DFT results

Crystal & Space group & System & Method & Remark & Result & expt. \\
\hline
CoNiIr3In2 & P63/mmc & - & DFT-r2SCAN & - & ρ$_{calc}$ 13.17 g/cc; decomposition energy (negative if stable) 233 meV per atom; cohesive energy per atom 4.97 eV per atom; density of states at the Fermi energy 0.68 per eV per atom & - \\
Sc3Sb5O12 & I-43m & - & DFT-r2SCAN & - & ρ$_{calc}$ 5.48 g/cc; decomposition energy (negative if stable) 10 meV per atom; cohesive energy per atom 5.26 eV per atom & - \\
NiBaC$_{2}$ & P4/mmm & non-spin-polarized & DFT-r2SCAN & - & ρ$_{calc}$ 4.31 g/cc; cohesive energy per atom 5.60 eV per atom; density of states at the Fermi energy 0.131 per eV per atom & - \\
Si$_{0.69}$P$_{0.17}$Ca$_{0.14}$O$_{1.95}$ glass & - & - & r2SCAN+rVV10 & a learned potential made the glass & density d 2.45 g/cc & - \\
Pt$_{3}$Ta & Pmmn & - & DFT-PBEsol & - & ρ$_{calc}$ 20.70 g/cc; nearest-neighbor distance averaged over all atoms 2.765 Å; lattice constant a 4.556 Å; length of lattice vector b 5.541 Å; unit-cell parameter c 4.871 Å; mean Pt-site bond distance (CN = 12) 2.792 Å & a = 4.56, b = 5.538, c = 4.874 Å (diffraction, on the paper's own axes) \\
anatase-type ZrO$_{2}$ & I4$_{1}$/amd & - & DFT-r2SCAN & - & ρ$_{calc}$ 4.75 g/cc; cohesive energy per atom 7.48 eV per atom & ZrO2 (monoclinic, P21/c): cohesive energy 7.63 eV per atom (atomization enthalpy at 298 K, thermochemical cycle); ZrO2 (phase not stated): density 5.9 g/cm³ (ceramic, printed as specific gravity) \\
ZrCu$_{3}$O$_{4}$ & P1 & - & DFT-r2SCAN & - & ρ$_{calc}$ 6.52 g/cc; decomposition energy (negative if stable) 66 meV per atom; cohesive energy per atom 5.31 eV per atom; density of states at the Fermi energy 0.08 per eV per atom & - \\
In6Ga2Sn & C2/m & - & DFT-r2SCAN & elastically unstable & ρ$_{calc}$ 6.93 g/cc & - \\